Reported measurements

Measurements on Mg2TiO4 (P4322, Z = 4, powder diffraction) yield a cell volume of 300.4 Å³.